Calculated properties

| formula | space group | system | theory | remark | calculated VBM–CBM gap [eV] | lab value |
|---|---|---|---|---|---|---|
| monoclinic RuBiO$_{4}$ | P2$_{1}$/c | - | HSE06 | - | 1.35 | - |
| triclinic FeCaF$_{6}$ | P$\bar{1}$ | - | HSE06 | - | 2.19 | - |
| tetragonal Pd$_{4}$LaAs$_{3}$ | P4/mmm | - | r2SCAN | - | 0.00 | - |
| orthorhombic RaGeO$_{3}$ | P2$_{1}$2$_{1}$2$_{1}$ | - | r2SCAN | - | 4.02 | - |
| triclinic AlInZnTe$_{2}$Se$_{2}$ | P1 | - | HSE06 | - | 2.11 | - |
| tetragonal B$_{2}$PAs | P$\bar{4}$m2 | 4 GPa | HSE06 | - | 1.78 | - |
| trigonal Be$_{2}$CaP$_{2}$ | P$\bar{3}$m1 | - | DD-RSH-CAM | - | 1.40 | - |
| cubic BiNaCs$_{2}$Cl$_{6}$ | Fm$\bar{3}$m | lattice parameters and atomic positions from r2SCAN+rVV10 | HISS | - | 5.11 | optical gap = 3.42 eV (UV-vis absorption) |
| orthorhombic PdNaKAs$_{2}$ | Cmcm | - | evGW@r2SCAN | - | 0.90 | - |
| monoclinic VBa$_{2}$O$_{4}$ | P2$_{1}$/c | - | r2SCAN+U | - | 1.02 | - |
| orthorhombic CdMgB$_{4}$ | Pmmm | - | BEEF-vdW | - | 0.00 | - |
| monoclinic C$_{14}$H$_{8}$S$_{2}$ | P2$_{1}$/c | 4 GPa | GW (G0W0@PBEsol) | - | 3.43 | - |
| chalcopyrite ZnSnN2 | I-42d | at 7.5 GPa | HSE06 | - | 1.37 | - |
| orthorhombic Ba$_{3}$Li$_{4}$As$_{4}$ | Immm | - | r2SCAN | - | 0.25 | - |
| monoclinic ErKP$_{4}$O$_{12}$ | P2$_{1}$ | - | HSE06 | 4f levels left out | 7.42 | - |
| rhombohedral LuCsPo$_{2}$ | R$\bar{3}$m | - | HSE06 | - | 1.69 | - |
| Ag2ZnGeSe4 | I-4 | - | HSE06 | - | 1.26 | - |
| Ga2UCl6 | P21/c | - | HSE06 | - | 3.11 | - |
| LiNd2RuO6 | P2_1/c | - | HSE06 | 4f levels left out | 2.55 | - |
| trigonal LaBaSi$_{2}$Ge$_{2}$ | P$\bar{3}$m1 | using the BaLaAl$_{2}$Ge$_{2}$ cell parameters | AM05 | - | 0.00 | - |
| orthorhombic ZnGdFrSe$_{3}$ | Cmcm | - | r2SCAN+rVV10 | - | 2.52 | - |
| monoclinic TiCsSe$_{2}$ | C2/c | -3% biaxial strain in (100), no Poisson relaxation | PBEsol+DMFT | - | 0.00 | - |
| ScZr2Sn2 | P4/mbm | - | r2SCAN | - | 0.00 | - |
| PdF4 | Fdd2 | +2.4% biaxial strain in the (001) plane, other dimensions held | HISS | - | 3.92 | - |